Simulation summary

Task: estimate the vdW-DF3-opt1 result for LaPbHfAs$_{3}$ (P2$_{1}$/m).
Answer: calculated band-gap energy 0.00 eV

Q: What does r2SCAN+rVV10 give for PdSe$_{6}$Br$_{2}$ (P$\bar{1}$)?
A: The shear modulus G is 10.3 GPa, the modulus of elasticity is 26.5 GPa, the Poisson ratio is 0.29, the ρ is 5.11 g/cm³, the bulk modulus (K) is 17.8 GPa and the universal anisotropic index is 5.9.

Task: estimate the r2SCAN meta-GGA result for D023 ZrAl$_{3}$ (I4/mmm).
Answer: enthalpy of formation -0.53 eV per atom
Experimentally, it has a formation enthalpy of -206 kJ/mol (at 298 K, by solution calorimetry).

Task: estimate the r2SCAN+rVV10 result for Pt-site Na in 1T-PtSe$_{2}$ (P$\bar{3}$m1) (1 out of 18).
Answer: ΔE$_{sub}$ 0.92 eV

Task: estimate the r2SCAN+rVV10 result for Nb(110) [Im$\bar{3}$m] on a Ta$_{3}$N$_{5}$(001) [Cmcm] substrate (remark: this method failed a lab check: work of separation).
Answer: work of interfacial separation 3.76 J m-2

Q: What does r2SCAN+rVV10 give for the (101) surface of Ag2MnAlSe4 (I-4) (ending in Se over Mn and, on the other side, ending in Ag over Se)?
A: The averaged surface energy E$_{surf}$ is 0.53 J m-2 and the isotropic part of the mean tensile surface stress is 0.1 N/m.

Task: estimate the optB86b-vdW result for Ti5Si3 (P63/mcm).
Answer: magnetization M 0.00 Bohr magnetons per atom

Task: estimate the r2SCAN meta-GGA result for Ca4SiN4 (P21/c).
Answer: shear modulus G 49.5 GPa, modulus of elasticity 126 GPa, Poisson ratio 0.27, ρ 3.04 g/cm³, bulk modulus (K) 90.6 GPa and universal anisotropic index 1.3